crystal	space group	expt.	functional	remark	result
Sr2LuRuO6	P21/c	-	DFT (r2SCAN)	-	∂Eg/∂p -5.7 meV/GPa; computed change in band gap per unit volumetric strain 0.89 eV; computed slope of the minimum direct gap vs. ln(V/V0) 1.03 eV; d(log moment)/d(log volume) 0.13; K 156 GPa
hexagonal Al₄SiC₄	-	band gap = 2.4 eV (hexagonal, single crystal, UV-Vis-NIR transmittance)	hybrid DFT (HSE06)	-	computed E_gap 1.93 eV
ScCuNd₂S₅	Cmc2₁	-	r2SCAN shifted to the HSE06 gap	4f levels left out	computed optical absorption onset relative to Eg 0.50 eV; threshold energy for direct absorption of 10 per micrometer 1.63 eV; direct-transition absorption coefficient α(589 nm) 8.4 per μm; ideal PCE at 0.5 μm absorber thickness (direct transitions only) 21.7 %
Zr2CBi2	R-3m	-	r2SCAN+rVV10	-	Zr 4d electron count per atom (filled states) 2.9; C 2p electron count per atom (filled states) 3.3; C 2p-band center vs. EF (occupied states) -3.53 eV; Bi 6s electron count per atom (filled states) 1.9; Bi 6s-band center vs. EF (occupied states) -10.90 eV; Bi 6p electron count per atom (filled states) 3.2